DFT results

tetradymite-type Bi2SeTe2 [R-3m] / HSE06 / computed bandgap energy: 0.67 eV [experiment: band gap 0.3 eV (kawazulite, rhombohedral tetradymite-type, single crystal, 295 K, infrared reflectance with Kramers-Kronig analysis)]
stannite Cu2CdSnS4 / evGW@r2SCAN / computed energy of the lowest unoccupied state relative to the highest occupied state: 0.231 eV
monoclinic Y3Mg7Pt4 [C2/m] / r²SCAN / ρλ product along the least favorable axis: 26.3 ×10⁻¹⁶ Ω m²
tetragonal LaFe2Si2 [I4/mmm] / HSE06 / DOS within ~0.2 eV of EF: 0.285 states/eV per atom
cubic Cs2RbIrCl6 [Fm-3m] / PBEsol / incompressibility: 21 GPa
tetragonal Ba3Lu2O5S [P4/mmm] / r²SCAN / hole effective mass in the ab plane: 1.1 m_e
triclinic C8H7N5O2 [P-1] / HSE06 / computed direct band gap: 3.38 eV / computed band-gap energy (incl. SOC): 3.34 eV
VFe2Pt9 [P4/mmm] / r²SCAN / computed bandgap energy: 0.00 eV
tetragonal La5AuS8 [I-4] / TASK / hole effective mass mh* harmonically averaged over directions: 0.932 m_e
cubic Cs3SbSe3 [P2_13], (100) facet / band alignment in G0W0 (on r2SCAN's bands) / surface G₀W₀ ionisation potential (IP): 5.16 eV / surface G0W0 electron affinity: 1.14 eV / conduction-band margin for H₂ generation at pH 7 from one-shot GW: 2.88 eV / E(O2/H2O) − E_VBM (G0W0, pH 7): -0.10 eV / lesser of the water reduction and oxidation margins at pH 7 from G_0W_0 band edges of the most stable face: -0.10 eV
monoclinic Rb2SrCl6 [C2/m] / r2SCAN+rVV10 shifted to the HSE06 gap / RI (long-wavelength limit): 1.71 / high-frequency dielectric constant: 2.93 / index of refraction at 589 nm: 1.76 / zero-frequency electronic birefringence Δn(0): 0.378 / 589 nm birefringence: 0.456 / Abbe number Vd: 20
orthorhombic CaSn [Cmcm] / PET-OMAD-S (machine-learned potential) / cell volume per atom: 29.3 Å^3/atom
monoclinic C4H12CuN2O4 [P2_1/c] / PBEsol+DMFT / largest paramagnetic-state d-shell local moment at long times: 0.804 μB / max. instantaneous d moment: 0.910 μB
AsSe [P21/c] / PET-OMAD-S+D3(BJ) (machine-learned potential) / cell volume per atom: 22.4 Å^3/atom [experiment: volume 26.68 Å³/atom (diffraction)]
monoclinic Au3GaSn [P2_1/m], (010) facet, d_slab = 8.4 Å / PBEsol / DOS within ~0.2 eV of EF: 0.372 states/eV per atom
rhombohedral Mg3VCo4 [R-3m] / RPA@r2SCAN / formation energy per atom: 0.12 eV atom⁻¹